| formula | space group | system | theory | remark | result | experiment |
|---|---|---|---|---|---|---|
| Mn$_{3}$Pt$_{5}$ | P4/mmm | - | r2SCAN+rVV10 | not the ground state | atomic volume 15 Å^3/atom | - |
| PrYbSe$_{3}$ | Cmcm | - | r2SCAN+rVV10 | - | density of states at the Fermi level with spin-orbit coupling 0.45 per eV per atom | - |
| manganese aluminate spinel | - | - | DFT-r2SCAN | - | antiferromagnetic ordering temperature 70 K; magnetic transition temperature (MFA) 121 K; asymptotic Curie temperature -158 K; magnon bandwidth 12 meV; maximum magnon velocity v$_{max}$ 3.7 km/s | Néel temperature 40 K (spinel, 6% Mn on B site), Curie-Weiss temperature -139 K (by SQUID magnetometry, on a single crystal) |
| ZrVI6 | P-31m | at 2 GPa | rVV10 | not the ground state | lowest optical phonon frequency at Γ (imaginary shown as negative) 59.31 1/cm | - |
| (111)-oriented Ca$_{2}$Ga$_{3}$Si surface | Pmm2 | - | DFT-r2SCAN | - | surface energy 0.9 J m⁻² | - |
| LaCuSi$_{3}$ | I4mm | - | DFT-r2SCAN | - | average Bader charge of La 1.52 e; average Bader charge of Cu -0.44 e; average Bader charge of Si -0.36 e | - |
| TiNbSe | P4/nmm | Te-for-Se substitution, 1 in every 8 substituted | r2SCAN+D3(BJ)-ATM | - | density of states within about 0.4 eV of the Fermi energy 0.604 states/eV per atom | - |
| (011)-oriented SnGe$_{2}$ surface | Imma | - | DFT-r2SCAN | - | surface energy 0.8 J m⁻² | - |
| SrY$_{2}$Si$_{3}$O$_{10}$ | P$\bar{1}$ | - | BSE on r2SCAN | - | O K-edge linear dichroism 1.52 Mb; energy of the first O K-edge peak below the conduction band minimum (BSE) 1.2 eV | - |
| Mg$_{2}$NiO$_{3}$ | Immm | - | r2SCAN+U shifted to the HSE06 gap | - | refractive index n$_{a}$ at 589 nm 1.84; real part of the refractive index for E ∥ b at 589 nm 1.90; RI at 589 nm (along c) 1.84 | - |
| InAlO3 | P63/mmc | O vacancy, site 4f at 1/3 2/3 0.09 | r2SCAN with HSE06 band edges | further charges may be stable | ZPL for capture of a valence-band hole (initial charge state +1) 2.43 eV; lattice relaxation energy for hole capture by the +1 charge state 0.98 eV; average phonon energy for hole capture in charge state +1 51 meV; HR factor S, lower limit (h⁺ capture, charge state +1) 19.2; classical hole capture barrier (q = +1) 0.54 eV | - |
| zinc pyroarsenate | C2/m | pressurized to 15 GPa | DFT-PBEsol | - | lowest optical phonon frequency at Γ (imaginary shown as negative) -136.1 1/cm | - |